DFT results

Q: What does r²SCAN+rVV10 give for barium indium oxide (Ba4In6O13) in Iba2, No. 45?
A: The net spin moment is 0.00 μ_B/atom.

Q: What does r²SCAN give for K3Bi2(AsO4)3 in C2/c?
A: The ΔH_f is -1.67 eV atom⁻¹.

Task: estimate the r²SCAN result for MnFeCo2 in Fm-3m.
Answer: net spin moment 2.27 μ_B/atom

Q: What does r²SCAN+rVV10 give for a random alloy of Mo0.95Zr0.05S2 in R3m?
A: The mixing energy per atom (ΔE_mix) is 14.3 meV per atom, the interaction parameter Ω is 0.901 eV per shared site, the theoretical density is 4.89 g/cm^3 and the departure of the cell volume from Vegard's law (positive if larger) is -0.9 %.

Task: estimate the PBEsol+DMFT at 600 K with a fixed double counting result for NiGaS2 in I212121 (double counting: fixed, bands: pbesol, kelvin: 600).
Answer: DMFT magnetic-ion character of the band-edge states (lesser of the two edge values, 0 if there is no gap or a broad band defines it) 58 %

Task: estimate the BEEF-vdW result for a neutral calcium self-interstitial in lithium calcium antimonide (LiCaSb) in Pnma, No. 62 (24-atom supercell).
Answer: calculated widest DOS gap near the Fermi level E_F 0.952 eV and calculated ε(lowest unoccupied) − ε(highest occupied) 0.000 eV

Task: estimate the r²SCAN+rVV10 result for barium lanthanum platinum telluride (BaLaPtTe3) in Cmcm, No. 63.
Answer: (ρλ)_max (worst transport axis) 79.5 ×10⁻¹⁶ Ω m²

Q: What does r²SCAN give for strontium magnesium titanium nitride (SrMg3TiN4) in Cm, No. 8 (calculated at 300 K)?
A: The κ_lat (a axis) is 7.6 W/m-K, the κ_L along b is 12 W/m-K and the κ_L along c is 6.9 W/m-K.

Q: What does r²SCAN+rVV10 give for Pnnm PtO2(010) on P63/mmc BN(0001)?
A: The work of separation (WoS) is 0.350 J m⁻², the minimum interfacial distance is 2.71 Å and the interfacial dipole shift is 1.37 eV.

Q: What does r²SCAN give for strontium zinc gallium germanide (SrZn2GaGe) in Imm2, No. 44?
A: The (ρλ)_max (worst transport axis) is 52.4 ×10⁻¹⁶ Ω m².

Task: estimate the r²SCAN result for hafnium niobium aluminum antimonide (Hf10NbAlSb4) in I422, No. 97.
Answer: hafnium 5d occupation number per atom 3.1, E_F-referenced center of mass of the occupied Hf 5d partial DOS -1.86 eV, niobium 4d occupation number per atom 4.4, E_F-referenced center of mass of the occupied Nb 4d partial DOS -1.76 eV, aluminum 3p occupation number per atom 2.4 and E_F-referenced center of mass of the occupied Al 3p partial DOS -2.40 eV

Task: estimate the r²SCAN result for Hf2AlN MAX phase.
Answer: electron–phonon mass-enhancement parameter λ 0.33, proportion of the total e-ph coupling strength λ carried by the three lowest-lying branches 16 %, superconducting transition temperature 0.00 K, T_c (anisotropic) 0.00 K, electronic heat capacity coefficient renormalised by electron-phonon coupling 4.1 mJ/(K² mol of formula units) and N(E_F) for both spins 0.33 per eV per atom

Task: estimate the r²SCAN result for copper zinc chromium sulfide (CuZnCr4S8) in F-43m, No. 216 (calculated at 300 K) (remark: metallic, and in good metals electrons carry most of the heat; the lattice part leaves out scattering by electrons, so may be too high).
Answer: κ_ph 16 W/m-K, k_L (no isotope scattering) 16 W/m-K, κ_ph with boundary scattering for 100 nm grains 6.6 W/m-K, lattice contribution to the thermal diffusivity 7.5 mm²/s, heat capacity at constant volume (C_v) 2.10 MJ/(m³ K) and heat-capacity-weighted anharmonic linewidth (% of frequency) 0.87

Task: estimate the r²SCAN result for Zr5Sb3S in P63/mcm.
Answer: elastic stiffness C11 224 GPa, elastic stiffness C12 87.4 GPa, elastic stiffness C13 83.1 GPa, elastic stiffness C33 163 GPa and elastic stiffness C44 52.8 GPa

Q: What does r²SCAN give for lanthanum gallium germanide (La8Ga2Ge) in C2/m, No. 12?
A: The G-modulus is 12.3 GPa, the elastic modulus (E) is 33.3 GPa, the Poisson ratio (ν) is 0.36, the theoretical density is 6.50 g/cm^3, the bulk modulus (K) is 38.1 GPa and the A_U is 3.0.

Task: estimate the ensemble Monte Carlo (on r²SCAN's valleys corrected by HSE06) result for copper magnesium indium sulfide (CuMg2InS4) in Pmn21, No. 31 (bands: hse06, direction: fastest, kelvin: 300, field: 100, length: 50).
Answer: peak drift velocity v_p of electrons 1.72 10⁷ cm/s, electric field to reach 90% of the maximum electron drift velocity 62 kV/cm, electron peak-velocity field 88 kV/cm, electron drift velocity reduction from E_peak to 2E_peak 28 %, electron drift velocity at 100 kV/cm 1.70 10⁷ cm/s and mean electron energy ⟨E⟩ (F = 100 kV/cm) 0.289 eV

Task: estimate the r²SCAN result for Rb2N2F in C2/m, No. 12 (applied [001]–[010] shear of +2.4%).
Answer: electronic density of states near the Fermi level (within about 0.2 eV) 0.484 states/eV per atom, energy relative to the unstrained structure 0.514 meV per atom and τ 0.313 GPa

Task: estimate the r²SCAN result for the Ti-Ir-Al compound TiIr6Al5 in Immm, No. 71.
Answer: EFG V_zz (Ti) -0.28 ×10²¹ V/m², (V_xx − V_yy)/V_zz at the Ti site 0.98, magnitude of the Ti quadrupole coupling constant 1.69 MHz and highest nuclear quadrupole resonance frequency of titanium 0.325 MHz

Q: What does r²SCAN give for TiNi4Pt in P6/mmm?
A: The reflectance (λ = 450 nm) is 62 %, the reflectance (λ = 550 nm) is 65 %, the reflectance (λ = 633 nm) is 66 % and the reflectance (λ = 650 nm) is 65 %.

Task: estimate the r²SCAN+rVV10 result for CuTa2S4 in P3m1.
Answer: (ρλ)_max (worst transport axis) 876 ×10⁻¹⁶ Ω m²

Q: What does r²SCAN+rVV10, without spin-orbit coupling, over all directions give for Li2HgSnSe4 in I-42m?
A: The electron effective mass is 0.17 mₑ.

Task: estimate the r²SCAN result for B19 MoIr in Pmma.
Answer: V/N 14.7 Å3/atom
Experimentally, it has a volume of 14.64 Å³/atom (diffraction).

Task: estimate the r²SCAN result for lanthanum gold aluminum silicide (La2Au3Al4Si) in P-4m2, No. 115.
Answer: aluminum 3p occupation number per atom 2.2, E_F-referenced center of mass of the occupied Al 3p partial DOS -3.25 eV, silicon 3p occupation number per atom 2.9 and E_F-referenced center of mass of the occupied Si 3p partial DOS -3.55 eV

Q: What does HSE06 give for tin titanium oxide (Sn2TiO4) in P42/mbc, No. 135 (+3% equibiaxial strain in (001))?
A: The calculated direct band gap is 2.164 eV.
As measured, unstrained Sn2TiO4 (P42/mbc) has a band gap of 1.5 eV (powder, surface photovoltage spectroscopy).